1. Zn₆La₂Si₃ [P6̄2m]: r2SCAN R(450 nm) 57 %, R(550 nm) 61 %, R(633 nm) 57 %, R(650 nm) 57 %
2. InY₅ [P4/mmm]: r²SCAN+rVV10 atomic volume 30.8 Å³/atom
3. vacancy-ordered double perovskite PtCs₂I₆: r²SCAN+rVV10 valence-band separation Ev1 − Ev2 0.00 eV
4. α-SnWO₄, +2.25% biaxial strain parallel to (100): r2SCAN (remark: doubtful: two programs disagree under PBEsol) computed bandgap energy 1.66 eV; vs experiment: unstrained SnWO4 (α, Pnna): band gap = 1.7 eV (approximate)
5. CuC6O6S2F4·6H2O [P-1]: r²SCAN+rVV10 K/μ 2.45, longitudinal wave speed cL 3.60 km/s, S-wave velocity VS 1.85 km/s, average sound velocity 2.07 km/s, θ_Debye 289 K, minimum phonon thermal conductivity 0.89 W/m·K
6. Mn₄Mg₃S₈ [C2/m]: r2SCAN C44 42.7 GPa, C55 43.9 GPa, C66 44.8 GPa, C15 0.4 GPa, C25 -0.8 GPa, C35 0.8 GPa
7. CoW [Pmma], -0.75% biaxial strain parallel to (001): PET-MAD-S 1.6 (machine-learned potential) frequency of the lowest Γ-point optical mode (negative values denote imaginary frequencies) 37.60 cm^-1
8. Ni₂YGe [P6₃/mmc]: r2SCAN Vzz(Ge) 9.37 ×10²¹ V/m², asymmetry parameter of the electric field gradient at Ge 0.00, Ge quadrupolar coupling constant CQ (absolute value) 44.4 MHz, max. NQR freq. (Ge) 7.40 MHz
9. Ba4SnS5 [R-3m]: r²SCAN+rVV10 atomic volume 31.0 Å³/atom
10. Ga₂Mg₃Sr₂ [C2/m]: r2SCAN C44 26.5 GPa, C55 12.0 GPa, C66 29.2 GPa, C15 2.4 GPa, C25 -6.6 GPa, C35 7.1 GPa
11. Y6Ag5Au [Cmmm]: r2SCAN maximum ρλ over the transport axes 15.8 ×10⁻¹⁶ Ω m²
12. Pt₃Ba₈P [R3̄m]: r²SCAN+rVV10 ΔEf -0.72 eV per atom
13. Sr2Ni2Ga3 [C2/m]: r2SCAN unscreened plasma energy of the conduction electrons 3.71 eV, minimum unscreened plasma energy over polarizations 2.98 eV, first (lowest) plasmon energy 12.41 eV, fraction of incident sunlight absorbed by an opaque specimen 45 %, T_vis of a 10 nm film 30 %, spectral width of the hyperbolic regime 0.00 eV
14. hanawaltite (Hg₇O₃Cl₂), +2% biaxial strain parallel to (001): PBEsol total energy per atom referenced to zero strain 3.582 meV/atom, direction-averaged in-plane stress σip (positive for tension) 1.330 GPa
15. Ru₃LiO₈ [P2₁/c]: r²SCAN shifted to the HSE06 gap static refractive index n(0) 3.61, high-frequency dielectric constant ε∞ 13.0, real part of the complex refractive index at 589 nm 4.95, long-wavelength Δn 0.551, double refraction for 589 nm light 0.674, absorption threshold for vertical transitions at α = 1 μm⁻¹ 1.56 eV
16. ordered CdTe₀.₂Se₀.₈ [I4̄m2]: HSE06 computed smallest direct gap 1.30 eV; vs experiment: CdTe0.2Se0.8 (alloy, P63mc): band gap = 1.56 eV (film, optical absorption)
17. La3FeCu [C2/m]: r2SCAN Fe–Fe nearest-neighbor distance 2.39 Å, Cu–Cu nearest-neighbor distance 2.69 Å, first-neighbor distance r(La–Cu) 2.93 Å, first-neighbor distance r(La–Fe) 2.95 Å
18. cubic ZrP: PBEsol bulk modulus B0 148 GPa
19. Al₂ScBP₄ [Imm2], using the GaAl₂BP₄ cell parameters: HSE06 computed bandgap energy 0.00 eV
20. V₄PuN₄ [I4/m]: HSE06 computed bandgap energy 0.00 eV
21. Ni₃ZrSi₂ [P6/mmm]: AM05 net magnetization 0.00 Bohr magnetons per atom
22. AlRu₁₂Si₃ [P4/mmm]: HSE12 atomic volume 13.1 Å³/atom
23. K2TiTeS2 [Cmcm]: r²SCAN+rVV10 shifted to the HSE06 gap computed absorption threshold measured from the band-gap energy 0.53 eV, absorption threshold for vertical transitions at α = 10 μm⁻¹ 2.05 eV, ideal solar cell efficiency for a 0.5 μm thick absorber with direct absorption only 20.2 %
24. WTiO₄ [P2/m]: r²SCAN+U titanium phonon band centre 272 cm^-1, tungsten phonon band centre 168 cm^-1, oxygen phonon band centre 443 cm^-1